1. titanium niobium nitride (Ti2NbN3) [Immm]: HSE06 calculated band gap 0.00 eV
2. zirconium titanium telluride (Zr4TiTe8) [C2/m]: HSE06 calculated band gap 0.00 eV
3. Zn5Se4S [R3m]: HSE06 calculated band gap 2.50 eV; vs experiment: ZnS0.2Se0.8 (P63mc): band gap 2.84 eV (nanostructure, UV-vis absorption edge)
4. ordered GaAs0.125P0.375Sb0.5 [C2], on the lattice of Al8AsP3Sb4: PBE0-1/3 calculated band gap 2.48 eV
5. In2PTe [P4/mmm]: TM calculated band gap 0.00 eV
6. yttrium selenide fluoride (100) [P4/nmm], 11.5 Å film: EV93 calculated band gap 1.85 eV
7. C15H11F2NO [P-1]: HSE06 calculated band gap 3.27 eV
8. InAlBP3 [Pmn2_1]: vdW-DF-cx calculated band gap 0.51 eV
9. scandium titanium nitride (Sc2Ti6N) [Fm-3m]: HSE06 calculated band gap 0.00 eV
10. ordered CsHg1.5Zn0.5F6 [R-3m]: HSE06 calculated band gap 0.00 eV
11. Zr3SbSe8 [R-3m]: r²SCAN+rVV10 calculated band gap 0.00 eV
12. vanadium selenide (V2Se5) [C2/c]: HSE12s (remark: doubtful) calculated band gap 0.83 eV